DFT results

Q: What does r2SCAN give for the Mg-Rh-Pd compound Mg3RhPd2 [P4/mmm, No. 123]?
A: The nearest neighbours (Mg–Rh) is 2.67 Å and the nearest neighbours (Mg–Pd) is 2.72 Å.

Q: What does r2SCAN+rVV10 with HSE06 band edges give for a S antisite on the Se site in Mg4TeSe2S [P-4m2, No. 115]?
A: The transition level above valence band (+1/0) is 0.05 eV and the transition level below conduction band (+1/0) is 2.81 eV.

Q: What does r2SCAN give for the Hf-Au-Al compound Hf2AuAl3 [R-3m, No. 166]?
A: The net magnetic moment is 0.11 μB/atom.

Task: estimate the PBEsol result for the La-Sc-Al compound LaScAl2 [P4/mmm, No. 123].
Answer: volume 22.5 Å³/atom

Task: estimate the r2SCAN result for Ti3Ni2Au [P-3m1].
Answer: field gradient Vzz (Ni) 0.29 ×10²¹ V/m², field gradient's asymmetry (Ni) 0.00, quadrupole coupling size (Ni) 1.15 MHz and highest NQR line (Ni) 0.574 MHz

Q: What does r2SCAN give for the (001) surface of TcFe6Ge [Cmmm]?
A: The surface energy is 1.95 J/m2.

Task: estimate the HSE06 result for HfRu2B2 [I4/mmm].
Answer: volume 12.0 Å³/atom

Q: What does r2SCAN+U+rVV10 give for CoC2O4·2H2O [C2/c]?
A: The elastic constant (C46) is -1.2 GPa.

Q: What does HSE06 give for cubic ZnTe?
A: The calculated band gap is 2.25 eV.
In experiments on ZnTe (F-43m), the band gap is 2.26 eV.

Task: estimate the EAM (force field) result for the Pt-Co-Pd-Ni compound Pt2CoPdNi12 [Fmm2, No. 42].
Answer: bulk modulus 185 GPa

Task: estimate the PBEsol result for In10PN [P2/m, No. 10] (using the Y10PN cell parameters) (remark: without LO-TO splitting).
Answer: highest zone-center phonon frequency 308 cm-1

Q: What does r2SCAN shifted to the HSE06 gap give for Li2Cd2O3 [C2/m]?
A: The calculated onset above band gap is 0.98 eV, the onset of direct absorption at 10 per μm is 3.18 eV, the direct absorption at 589 nm is 0.033 per μm and the efficiency of an ideal solar cell 0.5 μm thick by direct absorption is 6.6 %.

Q: What does r2SCAN+SOC give for the barium copper rhodium oxide Ba2Cu2RhO6 [C2/m, No. 12]?
A: The spin magnetisation is 0.22 T.

Task: estimate the HSE06+SOC result for conduction-band electrons in silver copper aluminum telluride AgCuAl2Te4 [I-4, No. 82].
Answer: highest power factor over relaxation time (with a coefficient of at least 100 microvolt per K, 300 K) 1.6 ×10¹⁰ W/(m K² s) and highest power factor over relaxation time (with a coefficient of at least 100 microvolt per K, 600 K) 45 ×10¹⁰ W/(m K² s)

Task: estimate the r2SCAN result for lacunar spinel V4GaS8 [F-43m, No. 216].
Answer: electrons per atom (filled shells, Ga 4s) 1.0, band centre from the Fermi level (filled shells, Ga 4s) -8.91 eV, electrons per atom (filled shells, Ga 4p) 1.7, electrons per atom (filled shells, V 3d) 3.7, band centre from the Fermi level (filled shells, V 3d) -2.80 eV and electrons per atom (filled shells, S 3p) 4.5

Q: What does PBEsol give for SrPt2In2 [I4/mmm]?
A: The volume is 22.6 Å³/atom.

Task: estimate the GW (G0W0 from r2SCAN) result for LaNb3O9 [C2/m].
Answer: quasiparticle weight at valence top 0.74, quasiparticle weight at conduction bottom 0.79 and calculated band gap with spin-orbit coupling 3.38 eV
In the lab, LaNb3O9 (perovskite) shows a band gap of 3.22 eV.

Task: estimate the r2SCAN+rVV10 result for C16H11N3PtS4 [P-1, No. 2].
Answer: cohesive energy with spin-orbit coupling 5.08 eV/atom

Task: estimate the r2SCAN result for the Ce-Cr-Al compound CeCr2Al20 [Fd-3m, No. 227].
Answer: shear modulus 66.6 GPa, Young's modulus 161 GPa, Poisson ratio 0.21, density 3.50 g/cm³, hydrostatic bulk modulus 93.3 GPa and universal anisotropy index 0.01

Task: estimate the HSE06+D3 result for YTeBr [Pmmn, No. 59] ((001) in-plane biaxial strain of +2%).
Answer: lowest optical phonon at the zone centre (negative if imaginary) 49.53 cm⁻¹

Q: What does r2SCAN give for the calcium lanthanum aluminum oxide CaLaAl3O7 [Cmm2, No. 35] (remark: signs depend on the cell's orientation)?
A: The piezoelectric strain coefficient (d15) is 5.8 pC/N, the piezoelectric strain coefficient (d24) is -12.3 pC/N, the piezoelectric strain coefficient (d31) is -0.1 pC/N, the piezoelectric strain coefficient (d32) is 0.1 pC/N and the piezoelectric strain coefficient (d33) is 0.2 pC/N.

Task: estimate the r2SCAN result for the Hf-Co-Zn compound Hf2Co2Zn3 [C2/m, No. 12].
Answer: net magnetic moment 0.00 μB/atom

Task: estimate the r2SCAN result for InGaTeO6 [P-31c] (at 600 K).
Answer: cubic forces at classical thermal displacements percent of harmonic 18, four phonon percent of heat carrying phonons scattering 7 and tunnelling percent of conductivity 8

Task: estimate the r2SCAN with HSE06 band edges result for Nb2O14S3 [Pna21, No. 33] (remark: only lower bounds).
Answer: n type limit below conduction band 0.37 eV